crystal & symmetry & case & theory & remark & result & experimental value \\
\hline
C$_{10}$H$_6$N$_2$O$_4$ & P$\bar{1}$ & - & HSE06+D3(BJ) & - & calculated smallest direct gap 3.039 eV & - \\
SrGa$_2$As$_2$ & P6$_3$/mmc & - & evGW0@r2SCAN & - & calculated smallest direct gap 0.496 eV & - \\
MgHg$_2$Zn$_2$S$_5$ & C222$_1$ & - & DFT (LDA) & - & calculated smallest direct gap 0.836 eV & - \\
Tl2Ga2S3Te & P3m1 & at 1 GPa & rVV10 & - & calculated smallest direct gap 0.236 eV & - \\
YScCu$_2$O$_4$ & P$\bar{3}$m1 & (0001)-plane biaxial strain: -3.6%, cell clamped out of plane & TASK & - & calculated smallest direct gap 3.234 eV & - \\
ZnSb2 & Pna21 & - & hybrid DFT (HSE06) & - & calculated smallest direct gap 1.329 eV & - \\
SnSiO$_4$ & Cmmm & - & DD-r2SCANH & - & calculated smallest direct gap 5.360 eV & - \\
RbMgAuSe$_2$ & Cmme & keeping the RbMgAuTe$_2$ lattice & hybrid DFT (HSE06) & - & calculated smallest direct gap 2.715 eV & - \\
LiCd$_2$GaS$_4$ & I$\bar{4}$2m & - & hybrid DFT (HSE06) & - & calculated smallest direct gap 3.057 eV & - \\
YScCu2O2Se2 & P4mm & - & HSEsol & - & calculated smallest direct gap 2.249 eV & - \\
In$_2$AlP$_3$ & C222$_1$ & - & mTASK & - & calculated smallest direct gap 2.782 eV & - \\
Ti$_3$HfSSe$_7$ & Cm & keeping the Sn$_3$HfSSe$_7$ lattice & HISS & doubtful: the cells may differ in a second way, such as a distortion that only some of them made, so their differences needn't come from the stated change & calculated smallest direct gap 1.279 eV & - \\
TiSiC$_2$ & P3m1 & at a pressure of 9 GPa & hybrid DFT (HSE06) & - & calculated smallest direct gap 1.661 eV & - \\
BaScCuTe3 & P21/m & - & TM & - & calculated smallest direct gap 0.205 eV & - \\
C$_{14}$H$_4$Se$_{12}$ & P$\bar{1}$ & - & MS0 & - & calculated smallest direct gap 1.405 eV & - \\
Ba$_2$PbF$_6$ & Immm & -0.8% (010) biaxial strain & DD-RSH-CAM & - & calculated smallest direct gap 9.363 eV & - \\
AuCl$_3$ & P2$_1$/c & - & B1WC & - & calculated smallest direct gap 2.463 eV & - \\
Al$_4$CO$_4$ & Cmc2$_1$ & - & LAK & - & calculated smallest direct gap 4.609 eV & - \\
β-SeO$_2$ & Pmc2$_1$ & -1.6% (001) biaxial strain & HSE06+D3(BJ) & - & calculated smallest direct gap 5.589 eV; energy relative to the unstrained cell 2.353 meV/atom; mean in-plane stress, positive in tension -1.716 GPa & - \\
Cu$_3$VO$_4$ & I$\bar{4}$2m & - & DFT (r2SCAN) & - & calculated smallest direct gap 0.560 eV & optical gap = 1.17 eV (roughly, at an unstated temperature, by diffuse reflectance, on a powder) \\
Pb$_3$SnSeTe$_2$S & Pmm2 & -0.8% (001) biaxial strain & hybrid DFT (HSE06) & doubtful: the cells may differ in a second way, such as a distortion that only some of them made, so their differences needn't come from the stated change & calculated smallest direct gap 0.412 eV & - \\
K$_2$ZnGeCl$_6$ & R3 & +3% (10$\bar{1}$0) biaxial strain & GLLB-SC & - & calculated smallest direct gap 6.314 eV & - \\
C$_{15}$H$_{26}$O$_3$S & P1 & at a pressure of 1 GPa & sX-LDA & doubtful: the cell may not be fully relaxed & calculated smallest direct gap 5.529 eV & - \\
K2NiF4-type Ca$_2$GeO$_4$ & - & +1.5% [110] uniaxial strain, lateral dimensions fixed & TPSS & - & calculated smallest direct gap 3.434 eV & - \\
BaCuBiS$_3$ & P2$_1$/m & - & r2SCAN0 & - & calculated smallest direct gap 2.808 eV & - \\
chalcopyrite CuBSe$_2$ & - & ε_[110] = +1.5%, uniaxial & DFT (r2SCAN) & - & calculated smallest direct gap 1.647 eV & - \\
GaSiO3 & P-31m & - & HSE12 & - & calculated smallest direct gap 5.871 eV; hole mass (harmonic mean over directions) 0.591 m_e & - \\
PoAlGaS4 & I-4 & - & hybrid DFT (HSE06) & - & calculated smallest direct gap 2.904 eV & - \\
KCaI2Br & P1 & +2% biaxial strain in the (001) plane & DFT (PBEsol) & - & calculated smallest direct gap 3.991 eV & - \\
Li$_2$BeSnSe$_4$ & I$\bar{4}$ & - & SCAN0 & - & calculated smallest direct gap 3.692 eV & - \\
MgCd$_2$ZnSO$_3$ & Pm & ε_[010] = +0.8%, uniaxial & DFT (LDA) & - & calculated smallest direct gap 0.383 eV & - \\
ZrPb$_2$S$_5$Se & P3m1 & keeping the ZrSn$_2$S$_5$Se lattice & HSE06+D3(BJ) & - & calculated smallest direct gap 1.020 eV & - \\